{"compound": "tetragonal Sr2PdCu3Ge4", "space_group": "No. 115", "method": "r²SCAN", "volume [Å³ per atom]": 18.8}
{"compound": "orthorhombic copper aluminum sulfide", "space_group": "No. 31", "expt.": "CuAlS2 (I-42d): volume 18.57 Å³/atom (diffraction)", "method": "r²SCAN", "volume [Å³ per atom]": 18.6}
{"compound": "monoclinic MgBe2S3", "space_group": "No. 9", "method": "HSE06", "volume [Å³ per atom]": 16.8}
{"compound": "monoclinic RbCa23Zr3TaO32", "space_group": "No. 8", "method": "r2SCAN0", "volume [Å³ per atom]": 14.5}